Calculated properties

Ba1 Mn2 Sb2 in I4/mmm, no. 139, uniaxial [100] strain of +1% by vdW-DF-C09 (remark: not the ground state) -> density of states within about 0.2 eV of the Fermi energy 0.850 states/eV per atom, spin polarisation of the electronic states near the Fermi level -41.93 %, max. atomic spin moment ms 3.429 Bohr magnetons; vs experiment: Ba1 Mn2 Sb2 (I4/mmm): ordered moment = 3.83 μB (for Mn, at 6 K, by neutron diffraction, on a single crystal)
Ag5Cl2F5 in P-1 by r2SCAN meta-GGA -> g(EF) 0.17 per eV per atom
Pt6 Rh1 Zr1 in P4/mmm, no. 123 by r2SCAN meta-GGA -> local magnetic moment on Rh 0.95 Bohr magnetons
double perovskite Ba2MnMoO6 by r2SCAN+U -> net magnetic moment per magnetic atom with unconstrained spin directions 0.00 Bohr magnetons
K2LaTi2OsO9 in P-3m1 by r2SCAN+U -> ρ_calc 5.99 g/cm3, decomposition energy ΔEd (compound minus competing phases) 23 meV atom⁻¹
B4 Ca1 Fe1 in Cmmm, no. 65 by r2SCAN meta-GGA -> mean atoms-in-molecules (AIM) basin volume for Ca 10.5 Å3, mean atoms-in-molecules (AIM) basin volume for Fe 9.8 Å3, mean atoms-in-molecules (AIM) basin volume for B 9.0 Å3
S1 Ta9 in P4/nmm, no. 129 by r2SCAN+D4 -> interlayer slip barrier per unit area 12.22 meV/Å^2, sliding energy barrier (higher value if there are two interlayer gaps) 12.22 meV/Å^2
Bi29 In31 O1 in Cm, no. 8 by r2SCAN+rVV10 -> formation energy from the elements 0.0 eV per atom
Pm-3n Nb3Sn(110) on R-3c TeO3(01-12) by r2SCAN+rVV10 -> shortest interatomic distance across the interface 2.00 angstrom, interface dipole -3.15 eV
Hf7 O16 V1 in P1, no. 1 by r2SCAN0 (remark: the magnetic order is undecided) -> largest atomic magnetic moment 0.77 Bohr magnetons, spontaneous magnetization 0.04 T, min(E_non-FM) − EFM 0.0 meV per magnetic atom
Ac1 Cu2 In1 in Fm-3m, no. 225 by r2SCAN+rVV10 -> ρ_calc 9.02 g/cm3, decomposition energy ΔEd (compound minus competing phases) 154 meV atom⁻¹, atomisation energy per atom 3.85 eV per atom, electronic DOS g(EF) 0.39 per eV per atom
C32H37BrO5 in P1 by r2SCAN with spin–orbit coupling -> spin splitting ΔEVB 0.00 meV, SOC-induced conduction-band spin splitting 0.00 meV